First-principles data

| Crystal | Space group | System | Theory | Volume [Å³ per atom] | expt. |
|---|---|---|---|---|---|
| LuCO3(OH) | C2/m | - | r2SCAN+D4 | 13.6 | - |
| MgNiP | Pnma, no. 62 | spin-paired calculation | DFT-r2SCAN | 13.4 | - |
| RhIrAl₂ | P4/mmm, no. 123 | - | DFT-PBE | 13.7 | - |
| Ca₂Sb | I4/mmm, no. 139 | - | DFT (LDA) | 29.2 | Ca2Sb (I4mm): volume = 30.04 Å³/atom (diffraction) |
| BaGe | Cmcm | - | DFT (LDA) | 30.8 | volume = 32.45 Å³/atom (diffraction) |
| NaLi5O3 | R-3m | - | DFT-r2SCAN | 9.8 | - |
| VTaCN | P3m1, no. 156 | - | SevenNet-0 (machine-learned potential) | 10.4 | - |
| TaNbSi | P3m1, no. 156 | - | DFT-r2SCAN | 17.6 | - |
| YB₂ (yttrium diboride) | I4/mmm, no. 139 | - | SevenNet-0 (machine-learned potential) | 15.4 | YB2 (P6/mmm): volume = 11.98 Å³/atom (diffraction) |
| Fe₃Sn | Fm3̄m, no. 225 | - | DFT-PBE | 13.6 | Fe3Sn (P63/mmc): volume = 13.98 Å³/atom (diffraction) |
| cristobalite-type boron arsenate | - | 5 GPa | DFT-PBEsol | 10.6 | BAsO4 (I-4) at ambient pressure: volume = 11.26 Å³/atom (diffraction) |
| VAlB₄ | P6/mmm, no. 191 | - | DFT-r2SCAN | 8.2 | - |
| Li3Cu2Be | C2/m | - | DFT-r2SCAN | 13.3 | - |
| LaAg | R3̄m, no. 166 | - | DFT-r2SCAN | 27.8 | LaAg (Pm-3m): volume = 26.58 Å³/atom (diffraction) |
| TlSn₂F₅ | P3, no. 143 | - | DFT-r2SCAN | 19.7 | - |
| Ba₂La₂Th₂O₉ | C2/m, no. 12 | - | DFT-r2SCAN | 19.7 | - |
| NdZnSbO | P4/nmm, no. 129 | - | DFT-r2SCAN | 20.8 | - |
| cubic gallium(III) arsenide | - | - | PBE+D3 | 23.3 | volume = 22.59 Å³/atom (diffraction) |
| Ga₃BAs₄ | P4̄3m, no. 215 | - | TPSS | 20.6 | - |
| wurtzite zinc(II) sulfide | - | - | CHGNet 0.3.0 (machine-learned potential) | 20.3 | volume = 19.81 Å³/atom (diffraction) |
| Nb₂W₂CN | P4mm, no. 99 | - | DFT-PBEsol | 12.5 | - |
| Cd₂BiPTe₆ | P31m, no. 157 | - | DFT-PBE | 31.7 | - |
| Ba3B2N4 | C2/m | - | DFT-PBE | 20.6 | Ba3B2N4 (P212121): volume = 19.25 Å³/atom (diffraction) |
| LaWN₃ (lanthanum tungsten nitride) | R3m, no. 160 | - | DFT-r2SCAN | 13.1 | - |